First-principles data

| Compound | Space group | Case | Functional | Result | measured |
|---|---|---|---|---|---|
| MnTe2 | P-3m1 | double counting: fixed, kelvin: 600 | PBEsol+DMFT at 600 K with a fixed double counting, paramagnetic | calculated paramagnetic-phase band gap from dynamical mean-field theory 0.0 eV; maximum persistent local magnetic moment along one axis in the paramagnetic state (DMFT) 3.3 Bohr magnetons; largest instantaneous local magnetic moment along one axis from DMFT 3.51 Bohr magnetons | - |
| CsYSe₂ | #194 | - | r2SCAN+rVV10 | theoretical density 4.94 g/cc; E_hull (compound itself excluded from the hull) -91 meV atom⁻¹; cohesive energy per atom 4.68 eV/atom | - |
| Zn₂PBr | #160 | ultrathin sheet, 1L nanosheet | PBE+D3(BJ) | cleaving energy 0.30 J m⁻² | - |
| MgZnO₂ | #187 | - | PBEsol | unit-cell edge length a 3.475 Å; cell parameter along the c axis 4.281 Å; theoretical density 4.513 g/cc; average nearest-neighbor distance 2.006 Å; shortest O–neighbor distance in the first coordination shell 2.006 Å; longest O–neighbour distance in the first coordination sphere 2.141 Å | - |
| Mg₂TeSe | #122 | - | HSE06+D3 | calculated minimum vertical gap between the valence and conduction bands 3.45 eV; theoretical density 3.73 g/cc | - |
| lithium zirconium nitride | #164 | under biaxial strain of +1.6% in the (0001) plane | MACE-MPA-0 (machine-learned potential) | mean atomic volume 10.6 Å³ per atom | - |
| bcc tantalum | - | under biaxial strain of +1% in the (001) plane | r2SCAN | ab-plane electron-phonon resistivity at 300 K 15.19 uOhm cm; c-axis resistivity due to electron-phonon scattering at 300 K 14.50 uOhm cm; EPC constant λ 1.043; electronic mean free path ℓ at 300 K 3.266 nm | unstrained Ta (Im-3m): electron–phonon coupling constant = 0.65 (empirical value); unstrained Ta (bcc, Im-3m): resistivity = 12.5 μΩ cm (293 K), resistivity = 12.4 μΩ cm (293 K) |
| Mg-doped GaAs (10^18.5 cm⁻³) grown at 800 °C with an anion share of 0.9 | - | - | VASP (PBEsol with hybrid band edges) | log₁₀ of the hole density in cm⁻³ 18.48; acceptor ionization energy EA 0.0203 eV; log10 of the compensating charge density in cm⁻³ 17.03; log10 dopant solubility [cm^-3] 18.85; supersaturation (μ − μ_sat) -0.150 eV | - |
| LiAlSb | #164 | - | r2SCAN+rVV10 | theoretical density 3.58 g/cc; cohesive energy per atom 3.07 eV/atom | - |
| Cs₂Si₂S₅ | #5 | - | r2SCAN+rVV10 | theoretical density 3.30 g/cc; E_hull (compound itself excluded from the hull) 71 meV atom⁻¹; cohesive energy per atom 4.09 eV/atom | - |
| Sr₂Mn₂O₅ | #55 | double counting: following, kelvin: 600 | PBEsol+DMFT at 600 K | magnetic-ion contribution to the states at the poorer edge of the DMFT gap (0 if there is no gap or a wide band sets it) 64 % | - |
| beryllium chloride | #164 | uniaxial strain ∥ [11̄00]: +1.6%, transverse dimensions constant | WC | calculated energy gap 5.70 eV | - |
| BaMg₂Bi₂ | #164 | - | PET-OMAD-S (machine-learned potential) | mean atomic volume 33.4 Å³ per atom | volume = 33.63 Å³/atom (diffraction) |
| Fe₇As | #139 | transition: Curie | PBE disordered spins, mean field | TC^MFA (disordered spins) 1325 K | - |
| PbSnO₂ | #99 | ultrathin sheet, 1L nanosheet | rev-vdW-DF2 | cleaving energy 0.44 J m⁻² | - |
| BaPb₂I₆ | #162 | - | r2SCAN+rVV10 | mean atomic volume 45.5 Å³ per atom | - |
| K₂ZrSe₃ | #36 | - | PBE | theoretical density 3.34 g/cc; cohesive energy per atom 4.00 eV/atom | - |
| InBP₂ | #160 | - | PBE | electronic DOS in a window of about ±0.2 eV centered on the Fermi energy 0.057 states/eV per atom | - |
| Hf₃Zr₃NiTe₂ | #189 | - | r2SCAN | electron-phonon resistivity at 300 K 40.1 uOhm cm | - |
| Th2SeS3 | P21/m | - | rev-vdW-DF2 | net magnetization 0.00 Bohr magnetons per atom | - |
| BaThF₆ | #200 | - | HSE06 | calculated energy gap 6.55 eV | - |
| Zr₆Fe₁₄Co₈Zn | #160 | - | r2SCAN | net magnetization 1.54 Bohr magnetons per atom | - |
| chalcopyrite TlCuS₂ | - | - | PBE | ΔEf -0.23 eV/atom | formation enthalpy = -93.59 kJ/mol, or -0.2425 eV/atom (298 K, EMF with Cu4RbCl3I2 solid electrolyte) |
| KCdSb | #129 | under biaxial strain of -3% in the (001) plane, other dimensions fixed | PET-MAD-S 1.6 (machine-learned potential) | min. optical phonon freq. at Γ (imag. as negative) 51.82 cm⁻¹ | - |
| U3BC3 | P4/mmm | - | r2SCAN | theoretical density 12.75 g/cc; cohesive energy per atom 6.84 eV/atom; N(EF) 0.86 per eV per atom | - |
| Mn₂O(PO₄) | #15 | - | r2SCAN | theoretical density 4.01 g/cc; cohesive energy per atom 5.25 eV/atom | - |
| InGe₇ | #215 | element: In | PBEsol, harmonic | PBEsol rms displacement of In along one axis at 298 K 0.131 Å | - |
| V₅Te₄ | #12 | non-spin-polarized | r2SCAN | ΔEf -0.40 eV/atom | - |
| tungsten(VI) oxide | #227 | - | r2SCAN | ΔEf -2.26 eV/atom | WO3 (P21/c): formation enthalpy = -842.9 kJ/mol |
| perovskite LaZrO₂N | - | - | PBE | theoretical density 6.44 g/cc; cohesive energy per atom 7.13 eV/atom | - |
| LaPb₂TaO₆ | #12 | under biaxial strain of -1.2% in the (001) plane | MACE-MPA-0 (machine-learned potential) | E_strain 2.053 meV atom⁻¹; average in-plane stress (tensile positive) -1.762 GPa | - |
| BaRh₂Al₂ | #139 | - | PBE | theoretical density 6.20 g/cc; E_hull (compound itself excluded from the hull) 205 meV atom⁻¹; cohesive energy per atom 4.70 eV/atom; N(EF) 0.28 per eV per atom | - |